1. Sc2Te3 (C2/c), at 6 GPa: HSE atomic volume 26.8 Å³ per atom [measured: Sc2Te3 (Fddd) at ambient pressure: volume 29.41 Å³/atom (298 K, diffraction)]
2. gamma''-Ni3Nb, -0.5% [110] uniaxial strain: r²SCAN+SOC density of states within about 0.2 eV of the Fermi energy 0.397 states/eV per atom, average Fermi velocity 4.206 10⁵ m/s, elastic strain energy 0.256 meV atom⁻¹, uniaxial stress σ (positive in tension) -1.410 GPa
3. Zn4MgSe5 (I-4, No. 82): r²SCAN enthalpy of formation -0.97 eV atom⁻¹
4. PaMnP2N6 (C2/c, No. 15): r²SCAN shifted to the HSE06 gap theoretical offset of the absorption onset above the band gap 0.14 eV, threshold energy for direct absorption of 10 per micrometer 2.92 eV, direct contribution to the absorption coefficient at 589 nm 0.00 per μm, theoretical maximum power conversion efficiency of a 0.5 μm thick solar cell from direct absorption 12.3 %
5. a-ZnO–In2O3–SiO2–SnO2 (48 mol% ZnO, 17 mol% In2O3, 26.9 mol% SiO2, 8.2 mol% SnO2): r²SCAN+rVV10 (remark: a learned potential made the glass) density (d) 5.286 g cm⁻³, Young's modulus E 95.311 GPa, ⟨CN_cation⟩ 4.722, average nearest-neighbor bond length 1.983 Å, energy of formation -2.032 eV atom⁻¹
6. CuAsO3 (R-3, No. 148): r²SCAN electric field gradient (EFG) Vzz at copper nuclei 2.73 ×10²¹ V/m², η of the EFG at Cu 0.00, Cu quadrupolar coupling constant CQ (absolute value) 14.5 MHz, Cu NQR frequency ν_NQR (highest line) 7.26 MHz, electric field gradient (EFG) Vzz at arsenic nuclei 1.83 ×10²¹ V/m², η of the EFG at As 0.00
7. Al15Lu17O48 (R-3, No. 148): r²SCAN electron self-trapping energy 0.38 eV, separation between the self-trapped electron level and the bottom of the conduction band 1.62 eV, depth of the self-trapped electron level on Lu 1.62 eV
8. SnBr2I2 (C2/c), at 0.5 GPa: rev-vdW-DF2 atomic volume 38.1 Å³ per atom
9. Sn6CuSc2 (Cmmm, No. 65): r²SCAN elastic constant C44 39.2 GPa, elastic constant C55 43.9 GPa, elastic constant C66 42.1 GPa
10. YbK2I4 (I4/mmm, No. 139): r²SCAN+rVV10 atomic volume 45.6 Å³ per atom
11. GdCeO2Te (I4mm, No. 107): r²SCAN O quadrupolar coupling constant CQ (absolute value) 0.584 MHz, O NQR frequency ν_NQR (highest line) 0.174 MHz, electric field gradient (EFG) Vzz at tellurium nuclei -1.74 ×10²¹ V/m², η of the EFG at Te 0.10
12. CaTlBrCl2 (Cmcm, No. 63): r²SCAN+rVV10 density-of-states mass of conduction electrons 0.54 m_e, conduction-band effective DOS at room temperature 1e+19 cm⁻³, energy offset of the second conduction band from the first 0.74 eV, effective mass of holes 2.2 m_e, mdh* 2.9 m_e, effective density of states in the valence band at room temperature 1.3e+20 cm⁻³
13. CmAsO3 (P21/m, No. 11): r²SCAN shifted to the HSE06 gap threshold energy for direct absorption of 1 per micrometer 4.04 eV, theoretical offset of the absorption onset above the band gap 0.13 eV, threshold energy for direct absorption of 10 per micrometer 4.57 eV, direct contribution to the absorption coefficient at 589 nm 0.00 per μm, theoretical maximum power conversion efficiency of a 0.5 μm thick solar cell from direct absorption 0.0 %
14. YCoWO6 (Pna21): the Bethe-Salpeter equation (on r²SCAN's bands) BSE binding energy of the lowest singlet exciton 0.854 eV, ΔEST 585.3 meV
15. Mn23Tb6 (Fm-3m, No. 225): r²SCAN enthalpy of formation -0.10 eV atom⁻¹
16. MgZnO2 (P-4m2), at 10 GPa: GLLB-SC theoretical band-gap energy 4.53 eV [measured: Mg0.5Zn0.5O (alloy): band gap 4.5 eV (film, metastable solid solution)]